DFT results

| Compound | Symmetry | Case | Method | Volume [Å³/atom] | observed |
|---|---|---|---|---|---|
| PdP₃O₉ | P1̄, no. 2 | - | r²SCAN | 14.0 | - |
| K₃Y₂InSe₆ | C2/m, no. 12 | - | r²SCAN+rVV10 | 28.1 | - |
| CsLiUS₃ | Cmcm, no. 63 | - | r²SCAN+rVV10 | 26.9 | - |
| ordered BaTe₀.₂₅Se₀.₇₅ | R3̄m, no. 166 | - | GGA-PBEsol | 36.7 | - |
| BaInTeO₆ | P312, no. 149 | - | r²SCAN | 16.3 | - |
| KGdTe₄ | P4/nbm, no. 125 | - | r²SCAN+rVV10 | 33.8 | volume = 33.85 Å³/atom (diffraction) |
| K2ICl | R-3m | - | r²SCAN+rVV10 | 36.2 | - |
| Rh₂ZnAl | P4/mmm, no. 123 | - | vdW-DF2 | 14.7 | - |
| Al2AsSb | P3m1 | at 0.5 GPa | PET-OMAD-S (machine-learned potential) | 25.7 | - |
| ordered Hg₀.₇₅Zn₀.₂₅S₀.₅Te₀.₅ | Pmm2, no. 25 | +2.4% biaxial strain parallel to (001) | Stillinger-Weber (force field) | 28.1 | - |
| V₂Rh₅Si | P4/mmm, no. 123 | - | r²SCAN | 13.3 | - |
| Au2CuIn | Fm-3m | - | GGA-PBEsol | 16.6 | - |